First-principles data

| crystal | space group | system | method | remark | result | expt. |
|---|---|---|---|---|---|---|
| 1T-SnSe2 | P-3m1 | sheet, 3 layers | PET-MAD-S 1.6+D3(BJ) (machine-learned potential) | - | cleaving energy 0.32 J m-2 | - |
| hexagonal NbW$_2$CN$_2$ | P$\bar{6}$m2, #187 | - | DFT (r2SCAN) | without LO-TO splitting | ω$_{max}$(Γ) 695 1/cm | - |
| triclinic AcIr$_4$B$_4$ | P$\bar{1}$, #2 | - | DFT (r2SCAN) | - | net magnetization 0.00 μ_B/atom | - |
| wurtzite CdTe | P63mc | - | DFT (PBEsol) | - | average volume per atom 34.2 A^3/atom | CdTe (F-43m): volume 34.01 Å³/atom (diffraction) |
| Cs2LiLaI6 | P-3m1 | - | r2SCAN+rVV10 | - | formation energy per atom -1.70 eV/atom | - |
| monoclinic B$_5$CN | C2, #5 | - | DFT (PBE) | - | density 2.70 g/cm3; decomposition energy (negative if stable) 128 meV atom⁻¹; energy of cohesion 6.64 eV/atom | - |
| trigonal ordered PbS$_{0.5}$Se$_{0.5}$ | P3m1, #156 | - | revPBE | - | K$_0$ 29 GPa | - |
| tetragonal AgZn$_2$AlTe$_4$ | I$\bar{4}$2m, #121 | - | HSEsol | - | formation energy per atom -0.52 eV/atom | - |